DFT results

Calculations on α-GeTe [R3m] (-3% uniaxial strain along [1-100]) with SevenNet-l3i5 (machine-learned potential) yield an atomic volume of 28.2 Å³/atom. Experiment gives unstrained GeTe (Fm-3m) a volume of 27.27 Å³/atom (diffraction).
Calculations on CsLu₃O₅ [C2/m] with r2SCANh yield an atomic volume of 16.8 Å³/atom.
With DFT (PBE), we obtain for rock-salt strontium telluride an atomic volume of 37.9 Å³/atom.
Calculations on C54 titanium disilicide (at 12 GPa) with PET-OMAD-S (machine-learned potential) yield an atomic volume of 12.8 Å³/atom. In experiments on TiSi2 (Fddd) at ambient pressure, the volume is 14.14 Å³/atom (diffraction).
Calculations on YMgHgCd [F4̄3m] with r2SCAN meta-GGA yield an atomic volume of 22.8 Å³/atom.
Calculations on CdAs2 [I4122] (-2.4% biaxial strain in the (001) plane) with RPBE yield an atomic volume of 26.6 Å³/atom.
Calculations on wurtzite ZnSe [P63mc] with optB88-vdW yield an atomic volume of 24.1 Å³/atom. In the lab, it shows a volume of 22.39 Å³/atom (diffraction).
Calculations on TlHgF3 [Cmcm] with r2SCAN meta-GGA yield an atomic volume of 17.7 Å³/atom.
With SevenNet-0 (machine-learned potential), we obtain for ZrV₃ [Fm3̄m] an atomic volume of 15.8 Å³/atom.
With r2SCAN+rVV10, we obtain for AgSbSe₂ (silver antimony selenide) [Cmc2₁] an atomic volume of 26.0 Å³/atom.
With r2SCAN+U+rVV10, we obtain for LiV(OH)₆ [R3] an atomic volume of 7.4 Å³/atom.
With r2SCAN meta-GGA, we obtain for Sc₂TcH₂ [I4/mmm] an atomic volume of 12.4 Å³/atom.
Calculations on vacancy-ordered double perovskite rubidium hexachlorostannate with MACE-MPA-0 (machine-learned potential) yield an atomic volume of 31.5 Å³/atom. Experimentally, it has a volume of 28.94 Å³/atom (diffraction).
Calculations on Rb₂MnS₂ [P4₂/mcm] with r2SCAN meta-GGA yield an atomic volume of 29.5 Å³/atom. When Rb2MnS2 (Ibam) is measured, the volume is 29.44 Å³/atom (diffraction).
Calculations on MgO (magnesia) [Fm3̄m] (-1% biaxial strain in the (110) plane) with PET-OMat-S (machine-learned potential) yield an atomic volume of 9.5 Å³/atom. As measured, unstrained MgO (Fm-3m) has a volume of 9.35 Å³/atom (300 K, diffraction).
With AM05, we obtain for LaVO₃ (lanthanum vanadite) [Pm3̄m] an atomic volume of 11.4 Å³/atom. In experiments on it, the volume is 11.96 Å³/atom (diffraction).
Calculations on RbFeO(SO₄) [P2₁] with HSE06 hybrid DFT yield an atomic volume of 17.9 Å³/atom.
With r2SCAN meta-GGA, we obtain for LaIr₂Si₂ [P4/nmm] an atomic volume of 17.6 Å³/atom. When LaIr2Si2 (I4/mmm) is measured, the volume is 17.18 Å³/atom (diffraction).
With DFT (PBEsol), we obtain for W₄CoNi [R3̄m] (at 6 GPa) an atomic volume of 15.1 Å³/atom.
With r2SCAN meta-GGA, we obtain for WCoB [Pnma] an atomic volume of 10.1 Å³/atom. Experimentally, WCoB (Pnma) has a volume of 10.20 Å³/atom (diffraction).
Calculations on TbCrB₄ [Cmmm] with DFT (PBE) yield an atomic volume of 9.8 Å³/atom.
With DFT (PBE), we obtain for Mo₂MnB₂ [P4/mbm] an atomic volume of 10.6 Å³/atom.
With PBE+D3(BJ), we obtain for InGa₅PAs₅ [Cm] (+1.5% biaxial strain in the (010) plane) an atomic volume of 24.2 Å³/atom.
Calculations on CsK₄SbTe [P4/mmm] with r2SCAN+rVV10 yield an atomic volume of 41.7 Å³/atom.
Calculations on Ba2OsH6 [P-3m1] with DFT (PBE) yield an atomic volume of 14.0 Å³/atom.
With DFT (PBE), we obtain for hcp Al [P63/mmc] an atomic volume of 16.7 Å³/atom. Experimentally, Al (Fm-3m) has a volume of 16.41 Å³/atom (diffraction).
Calculations on MoGa₂ [I4/mmm] with r2SCAN meta-GGA yield an atomic volume of 15.2 Å³/atom.
Calculations on InAlNSb [R3m] with PBE+D3(BJ) yield an atomic volume of 21.5 Å³/atom.
With r2SCAN meta-GGA, we obtain for Rb₂HfI₄Br₂ [I4/mmm] an atomic volume of 41.0 Å³/atom.
With DFT (PBEsol), we obtain for ScInN₂ [P4/mmm] (1 + 1 superlattice) an atomic volume of 11.9 Å³/atom.
With r2SCAN meta-GGA, we obtain for NaLi₂VO₄ [I4̄2m] an atomic volume of 11.3 Å³/atom.
Calculations on CsHgCl₃ [C2/c] with r2SCAN+rVV10 yield an atomic volume of 30.6 Å³/atom. Experiment gives CsHgCl3 (P21/c) a volume of 31.11 Å³/atom (diffraction).